The element europium has an ionization energy of 5.67 eV.

Tables give the ionization energy of gadolinium as 6.15 eV.

In the gas phase, terbium has an ionization energy of 5.86 eV as a free atom.

The ionization energy of dysprosium is 5.94 eV.

The measured ionization energy of holmium is 6.02 eV.

Tables give the ionization energy of erbium as 6.11 eV.